First-principles data

monoclinic MgHgZnSe$_3$ [No. 8] was studied in DFT-r2SCAN, where its calculated direct gap E$_g$,dir equals 1.228 eV.
Within DFT-HSE06, rhombohedral PbZrO$_3$ [No. 148] (+0.5% [0001] uniaxial strain) (remark: doubtful: it relaxed to a cell whose proportions differ from the given one's by over 8%) is found to have a calculated direct gap E$_g$,dir of 4.896 eV, a m$_h$* (harmonic average over directions) of 0.679 m0, an elastic strain energy of 0.412 meV/atom and a uniaxial stress (tension positive) of 0.065 GPa.
trigonal Li$_{14}$P$_2$N$_6$O$_3$ [No. 147] was studied in WC, where its calculated direct gap E$_g$,dir equals 3.969 eV.
Within LAK, rhombohedral Al$_4$C$_3$ (-2% equibiaxial strain in (10$\bar{1}$0)) is found to have a calculated direct gap E$_g$,dir of 2.503 eV.
Within DSH, tetragonal AgAlO$_2$ [No. 122] is found to have a calculated direct gap E$_g$,dir of 3.834 eV.
LiNCO [R3m] was studied in DD-RSH-CAM, where its calculated direct gap E$_g$,dir equals 8.963 eV.
Within DFT-HSE06, rhombohedral SrAg$_2$PbCl$_6$ [No. 148] (+0.75% [1$\bar{1}$00] uniaxial strain) is found to have a calculated direct gap E$_g$,dir of 4.875 eV, an elastic strain energy of 0.086 meV/atom and a uniaxial stress (tension positive) of 0.116 GPa.
Within r²SCAN+D3(BJ), C6H3Cl3 [C2/c] (-1.6% biaxial strain in the (001) plane) is found to have a calculated direct gap E$_g$,dir of 3.912 eV.
trigonal NaLuTe$_2$ [No. 164] was studied in DFT-HSE06, where its calculated direct gap E$_g$,dir equals 2.932 eV.
Experimentally, MoSe2 (2H, P63/mmc) has a smallest direct gap of 1.69 eV (single crystal, 77 K, A exciton series limit, E perpendicular to c, exciton absorption series). Experimentally, MoSe2 (P63/mmc) has a hole mass of 0.6 m_e (monolayer, 80 K, micro-ARPES). Within HSE06+D3, 3R-MoSe2 [R3m] is found to have a calculated direct gap E$_g$,dir of 2.038 eV and a m$_h$* (harmonic average over directions) of 0.880 m0.
tetragonal Zr$_3$Pt$_4$P$_4$ [No. 121] was studied in HISS, where its calculated direct gap E$_g$,dir equals 1.625 eV and its m$_h$* (harmonic average over directions) equals 0.297 m0.
trigonal GaAl$_5$PAs$_5$ [No. 156] (+2.4% equibiaxial strain in (0001)) was studied in evGW0@r²SCAN, where its calculated direct gap E$_g$,dir equals 2.049 eV.